Sc<sub>6</sub>CBi<sub>2</sub> (Fm-3m) by r2SCAN (remark: metallic, and in good metals electrons carry most of the heat) → bulk modulus divided by modulus of rigidity 2.27, longitudinal sound velocity 4.42 km/s, v<sub>t</sub> 2.33 km/s, average speed of sound 2.60 km/s, Θ<sub>D</sub> 280 K, κ<sub>min</sub> 0.66 W m-1 K-1
ScHf4In (Cmmm) by r2SCAN → partial DOS of Sc 3d states at E<sub>F</sub> per eV and Sc atom 1.21, partial DOS of Hf 5d states at E<sub>F</sub> per eV and Hf atom 0.75, partial DOS of In 5s states at E<sub>F</sub> per eV and In atom 0.013, partial DOS of In 5p states at E<sub>F</sub> per eV and In atom 0.36
ScSiTe<sub>3</sub> (P-31m) by rev-vdW-DF2 → computed band gap 0.47 eV
IrTi<sub>6</sub>N<sub>4</sub> (Cmcm) by r2SCAN → reflectivity (450 nm) 51 %, reflectivity (550 nm) 54 %, reflectivity (633 nm) 54 %, reflectivity (650 nm) 55 %
NiF<sub>3</sub> (C2/m) by r2SCAN+U+rVV10 → effective mass of electrons 4.80 m₀
δ-TaNO, (001) biaxial strain, ε = -0.75% by PET-OMAD-S (machine-learned potential) → cell volume per atom 12.9 Å^3/atom; vs experiment: unstrained TaNO (P21/c): volume = 10.76 Å³/atom (diffraction)
CdZnSi<sub>2</sub>As<sub>4</sub> (I-4) by PBEsol → wavenumber of the lowest-lying optical phonon at the Brillouin zone centre (negative if imaginary) 56.52 cm-1
SnIn<sub>2</sub>ZnBa (I4mm) by r2SCAN → maximum phonon energy 22 meV
Re<sub>2</sub>WV<sub>5</sub>Th<sub>3</sub>Lu<sub>5</sub>B<sub>32</sub> (Pm) by r2SCAN → mass per unit volume 9.13 g/cc, energy relative to competing phases 30 meV atom⁻¹, cohesive energy E<sub>c</sub> 6.63 eV atom⁻¹, DOS at the Fermi level 0.04 per eV per atom
aluminate sodalite Al<sub>6</sub>Sr<sub>4</sub>O<sub>12</sub>S, CB electrons by HSE06 + spin-orbit coupling → maximum power factor divided by relaxation time at 300 K 2.7 ×10¹⁰ W/(m K² s), maximum power factor divided by relaxation time at 600 K 7.6 ×10¹⁰ W/(m K² s), maximum power factor divided by relaxation time at 900 K 14 ×10¹⁰ W/(m K² s)
Pb<sub>3</sub>Ir<sub>2</sub> (R-3c) by r2SCAN → mass per unit volume 13.86 g/cc, energy relative to competing phases 120 meV atom⁻¹, cohesive energy E<sub>c</sub> 4.42 eV atom⁻¹, DOS at the Fermi level 0.57 per eV per atom
Ge/Si0.90625Sn0.09375 on Ge(001) by HSE06 + spin-orbit coupling → conduction-band edge of Si<sub>0.90625</sub>Sn<sub>0.09375</sub> above that of Ge -0.581 eV, computed E<sub>g</sub>(Ge) 0.716 eV
Sc6In4S13 (C2/m) by r2SCAN → mass per unit volume 3.48 g/cc, energy relative to competing phases 39 meV atom⁻¹
SnPbTe<sub>2</sub> (P4/mmm), migration of the Sn vacancy, ion charge: 2, path: the easiest by HSE06 on a learned potential's paths → E<sub>m</sub> 1.35 eV
RuLi<sub>2</sub>F<sub>6</sub> (P4<sub>2</sub>/mnm) by r2SCAN → vib. free energy (50 K) 59 meV atom⁻¹, vib. free energy (100 K) 57 meV atom⁻¹, vib. free energy (200 K) 48 meV atom⁻¹, vib. free energy (298 K) 30 meV atom⁻¹, vib. free energy (600 K) -62 meV atom⁻¹, vib. free energy (1000 K) -240 meV atom⁻¹
HgMgSeS (R3m), CB electrons by r2SCAN + spin-orbit coupling (remark: The undoped crystal's own electrons and holes change the coefficient by 10 μV/K or more up to 10¹⁸ per cm³ at 900 K, and the second set's often at heavier doping and lower temperature too. Those values hang on the gap, and on giving electrons and holes the same relaxation time. r2SCAN usually makes a gap too narrow. HSE06 gives these bands a gap of 1.12 eV) → Seebeck coefficient (1e+18 cm⁻³ doping, 600 K) -309 uV/K, Seebeck coefficient (1e+19 cm⁻³ doping, 600 K) -137 uV/K, Seebeck coefficient (1e+20 cm⁻³ doping, 600 K) -45 uV/K
La<sub>8</sub>AsP<sub>3</sub>Se<sub>4</sub> (R-3m) by r2SCAN+rVV10 → width of the energy range where the principal components of Re ε differ in sign 0.00 eV, mean interband ε″ (800–2500 nm) 2.3
Sc2Pd2Sn (P4/mbm) by r2SCAN → DOS at E<sub>F</sub> with SOC 0.57 per eV per atom
BaFe2Al9 (P6/mmm), (10-10) surface, ending in half a plane of BaAl over 2 Al by r2SCAN → displacement of surface barium atoms away from the middle of the slab -0.28 Å, displacement of surface aluminum atoms away from the middle of the slab 0.15 Å
1T-ZrS2 (P-3m1), on the r2SCAN+rVV10 structure by evGW0 → computed E<sub>g</sub>^dir 2.77 eV
EuAl2Se4 (Cccm), at 300 K by r2SCAN+rVV10 → median group velocity of heat-carrying phonons along the direction of highest thermal conductivity 1.5 km/s, median relaxation time of heat-carrying phonons along the highest-κ direction 8.0 ps
PdAlGe<sub>2</sub>Ir<sub>2</sub>Te<sub>3</sub> (P2<sub>1</sub>/c) by r2SCAN+rVV10 → mass per unit volume 9.53 g/cc
Al<sub>6</sub>Re (Cmcm) by r2SCAN → real part ε<sub>1</sub> of the complex permittivity for 633 nm light 13, imaginary part of the relative permittivity at 633 nm 31
PaSc<sub>3</sub>Rb<sub>4</sub>Se<sub>8</sub> (R-3m) by r2SCAN+rVV10 → cell volume per atom 28.2 Å^3/atom
CaScPd2Ga2 (P-3m1) by r2SCAN → computed band gap 0.00 eV
CuAgBaS<sub>2</sub> (Cmme) by HSE06 → computed band gap 2.09 eV
Fe3CoNi2 (Cmmm) by r2SCAN + spin-orbit coupling → cobalt orbital moment m<sub>orb</sub> for S ∥ c 0.065 μ_B, orbital magnetic moment of cobalt with spins along the b axis 0.059 μ_B
V<sub>3</sub>C<sub>2</sub> (R-3c) by r2SCAN → ρ<sub>ph</sub>(300 K) in the ab plane 93.06 μΩ-cm, phonon-limited resistivity along the c axis at 300 K 32.86 μΩ-cm, λ<sub>ep</sub> 0.758, mean free path of electrons at 300 K 2.042 nm
TlI (Cmcm), (010) surface, ending in Tl over I by r2SCAN+rVV10 → mean tensile surface stress (τ<sub>11</sub> + τ<sub>22</sub>)/2 0.0 N/m
YLuO<sub>3</sub> (P6<sub>3</sub>/mmc) by r2SCAN+rVV10 → net magnetic moment μ 0.00 μ_B/atom
SnPd<sub>7</sub>As<sub>2</sub>Te<sub>2</sub> (I4/mmm) by r2SCAN → DOS at E<sub>F</sub> with SOC 0.33 per eV per atom
Ag<sub>2</sub>RhMg<sub>6</sub> (P-3m1) by r2SCAN → plasma energy 6.37 eV, rms band velocity at the Fermi level 8.97 ×10⁵ m/s, electrical resistivity times electron MFP 11.1 ×10⁻¹⁶ Ω m², min. plasma freq. 6.03 eV, largest intraband plasma frequency 6.53 eV, resistivity × MFP along the best axis 10.7 ×10⁻¹⁶ Ω m²